First-principles data

formula  space group  case  method  average volume per atom [Å³/atom]  expt.
Ir3PSm  I4mm  -  r2SCAN  16.9  -
ordered HgS0.75Te0.25  R3m  -  HSE06  28.2  -
CaInLa2O  P4/mmm  -  r2SCAN+rVV10  25.0  -
In5Te8Zn  C2  -  r2SCAN+rVV10  34.9  -
InLuN2  R-3m  -  r2SCAN+rVV10  12.9  -
CsH2N  P21/m  -  SG4  17.6  -
Rh3Ti2Y  P4/mmm  -  r2SCAN  16.5  -
1T-NbTe2  P-3m1  uniaxial strain ∥ [11-20]: +0.75%  HSE06+D3(BJ)  24.0  unstrained NbTe2 (C2/m): volume 26.20 Å³/atom (diffraction)
CTaZr  P31m  -  PBEsol  14.9  -
Mg4RhAg  P4/mmm  at 4.5 GPa  r2SCAN  16.9  -
In2Ga3P4Sb  R3m  -0.8% biaxial strain in the (0001) plane  PBE0  23.8  -
CsNb3O10Ra2  P4/mmm  -  r2SCAN  16.1  -
AlAu2CaZn  I-4m2  -  r2SCAN  20.1  -
Tl3Ga5C6  Pm  -  PBEsol  15.3  -
IrRuTe4  P2/m  -  r2SCAN  23.8  -
Br7Cs3Sn2  I4/mmm  -  r2SCAN+rVV10  40.5  -
YNiGa  Pnma  -  r2SCAN  17.8  -
PdPtB  P2/m  2 + 2 superlattice  PBEsol  12.7  -
Ag2BaCl8Rh  P-1  -  r2SCAN+rVV10  24.3  -
F2SSeTl6  P1  -  r2SCAN+rVV10  26.7  -
C12H8CdN4O2  P21/c  -  r2SCAN+rVV10  10.8  -
PdRu5Si4  P4/mmm  -  PBEsol  12.7  -
CaPt4Zn8  I4/mmm  -  r2SCAN  15.9  -
C  Fd-3m  -  PBE  5.7  volume 5.67 Å³/atom (303 K, diffraction)
BeCdGe2As4  I-42m  -  r2SCAN+rVV10  22.1  -
Y2.5Er2.5Si3  P63/mcm  random-alloy phase  r2SCAN  24.1  -
CoGd  R-3m  -  r2SCAN  23.3  -
GaAlSb2  R3m  +1.2% biaxial strain in the (0001) plane  r2SCAN  29.8  -
Mg3Zr2  R-3m  biaxially strained by +3% in the (0001) plane  EAM (force field)  23.5  -
ordered CdSe0.125Te0.875  P-42m  -  PET-MAD-S 1.6 (machine-learned potential)  34.4  -
Br3ClV  Pmn21  under 1 GPa  r2SCAN+D3(BJ)  29.7  -
hcp Co  -  uniaxial strain ∥ [1-100]: -1.6%  MEAM (force field)  11.0  unstrained Co (P63/mmc): volume 11.08 Å³/atom (diffraction)